Simulation summary

* AuSn(10-10) [P63/mmc] contact to InSe(0001) [P63/mmc]: r²SCAN+rVV10 with HSE06 band edges (remark: this method failed a lab check: a barrier's change between two metals on one substrate) n-type Schottky barrier -0.19 eV, p-type Schottky barrier 1.31 eV
* SrGdCuTeS2 in #63: r²SCAN+rVV10 E_above_hull 59 meV/atom, cohesive energy (E_coh) 4.89 eV atom⁻¹, calculated density 5.37 g cm⁻³, spin-orbit-corrected formation energy per atom -1.716 eV atom⁻¹
* NaLiRu2O6 in #5: r²SCAN density of states within about 0.2 eV of the Fermi energy 0.395 states/eV per atom
* Hf3Zr2Ni2 in #12: r²SCAN elastic stiffness constant C44 41.5 GPa, elastic stiffness constant C55 36.6 GPa, elastic stiffness constant C66 45.2 GPa, elastic stiffness constant C15 1.3 GPa, elastic stiffness constant C25 -3.1 GPa, elastic stiffness constant C35 -7.9 GPa
* wadeite-type K2TiSi3O9: r²SCAN electron effective mass for density of states calculations 16 m_0, effective conduction band density of states (300 K) 1.7e+21 per cm³, CB1–CB2 separation 0.00 eV, valence-band hole effective mass 4.5 m_0, density-of-states mass m_d* for holes 8.6 m_0, effective density of states in the valence band at 300 K 6.3e+20 per cm³
* CaAgIn5 in P4/mmm: PBEsol atomic volume 24.4 Å^3/atom
* ZrRh6Zn5 in #65: r²SCAN ε′(633 nm) 1.2, imaginary dielectric function ε_2(633 nm) 18
* RaPtH6 in #166: r²SCAN in-plane electron effective mass m*_ab 0.45 m_0, m_e*[001] 0.50 m_0
* K2BaOsO6 in #14, no spin: r²SCAN formation energy from the elements -1.78 eV atom⁻¹
* V6CN2 in #162: HSE06 C33 514.5 GPa, C44 156.9 GPa, VRH Poisson's ratio 0.284, v_L (polycrystal) 9.003 km/s, isotropic aggregate V_S 4.945 km/s, elastic Debye temperature θ_D 755.7 K
* Mg2Ir5AlB2 in #127: r²SCAN atomic volume 12.9 Å^3/atom
* AgAlS2(103) [I-42d]/Ba3As2O8(0001) [R-3m] heterojunction: r²SCAN+rVV10 with HSE06 band edges barrier height for holes going from AgAlS2 to Ba3As2O8 0.352 eV, barrier height for electrons going from Ba3As2O8 to AgAlS2 -2.73 eV
* Al4SiC4 in P63mc, Si vacancy: r²SCAN with HSE06 band edges number of singly occupied orbitals in the +2 charge state 0.00, number of singly occupied orbitals in the +1 charge state 1, number of singly occupied orbitals in the 0 charge state 0.00, number of singly occupied orbitals in the -2 charge state 0.00, number of singly occupied orbitals in the -3 charge state 1, number of singly occupied orbitals in the -4 charge state 0.00
* BaMn2O3 in Immm, at 600 K: r²SCAN+U median MFP of heat-carrying phonons 8.5 nm, median v_g (heat carriers) 2.8 km/s, thermal-conductivity-weighted median phonon lifetime 3.1 ps
* In2Sn5 in R-3m: r²SCAN lightness in the CIE L*a*b* color space 95, CIELAB a* (+ red, − green) -1, b* -2, chroma C* 2
* HoCoGa5 in #123: r²SCAN bulk modulus B 99 GPa
* La3Y2 in #166: r²SCAN lightness in the CIE L*a*b* color space 84, CIELAB a* (+ red, − green) -1, b* 1, chroma C* 1
* CaIrPtSi2 in #119: r²SCAN interband contribution to ε_2 at 3 eV 11, interband contribution to ε_2 at 5 eV 7.3
* ordered Sn0.75Ge0.25Te in #160, hole-type charge carriers: HSE06 + spin-orbit coupling (S²σ/τ)_max at T = 300 K subject to abs(S) ≥ 100 μV/K 2.4 ×10¹⁰ W/(m K² s)
* Y4Rh2N in #123: r²SCAN formation energy from the elements -0.99 eV atom⁻¹
* ScNi4Ga2Al in #166: r²SCAN ρλ along the worst axis 10.8 ×10⁻¹⁶ Ω m²
* Hf2ZrPd in P4/mmm: r²SCAN lightness in the CIE L*a*b* color space 83, CIELAB a* (+ red, − green) 1, b* 7, chroma C* 7
* Sb2TeCl in #166: r²SCAN+rVV10 calculated density 5.21 g cm⁻³, decomposition energy (negative if stable) 35 meV/atom, cohesive energy (E_coh) 2.71 eV atom⁻¹
* ZrPdSb in #62: r²SCAN free-carrier plasma frequency 2.49 eV, root mean square (RMS) electron velocity on the Fermi surface 3.43 ×10⁵ m/s, figure of merit ρ_0λ 28.3 ×10⁻¹⁶ Ω m², minimum unscreened plasma frequency 2.01 eV, Drude plasma energy (maximum over directions) 2.87 eV, resistivity scaling figure of merit ρλ for the best axis 21.5 ×10⁻¹⁶ Ω m²
* VFeCo4Ga2 in #141: r²SCAN net magnetization 0.88 μB/atom
* Ba3MgNb2O9 in P-3m1, N on O's site, site 3e at 0.5 0 0: r²SCAN with HSE06 band edges ZPL of the conduction-band-to-defect transition (initial charge state 0) 2.50 eV, ⟨ħω⟩ (e⁻ capture, initial q = 0) 57 meV
* LiTlCl4 in #112: r²SCAN+rVV10 E_above_hull 51 meV/atom, cohesive energy (E_coh) 2.82 eV atom⁻¹, calculated density 3.69 g cm⁻³, spin-orbit-corrected formation energy per atom -1.274 eV atom⁻¹
* LiSi3P3 in Pmc21: r²SCAN bulk modulus B 35 GPa
* Zr5Ta in Cm: r²SCAN main component V_zz of the EFG tensor at Ta -7.20 ×10²¹ V/m², Ta quadrupolar asymmetry parameter η_Q 0.69, magnitude of e²qQ/h at the Ta site 552 MHz, highest nuclear quadrupole resonance frequency of tantalum 112 MHz
* LaSnF7 in #14: r²SCAN valence-band separation E_v1 − E_v2 0.00 eV
* Heusler Rh2MnSn in Fm-3m: r²SCAN atomic volume 15.3 Å^3/atom; vs experiment: volume = 15.27 Å³/atom (diffraction)
* ordered Ga0.8In0.2As in #119: PBEsol (remark: doubtful: the gap is so narrow that the bands may be crossed or inverted) computed energy gap 0.14 eV; vs experiment: Ga0.8In0.2As (alloy, F-43m): band gap = 1.13 eV (film, 300 K, direct, epitaxial single crystal on (100) GaAs, n = 1e17 to 1e18 cm-3, electroreflectance)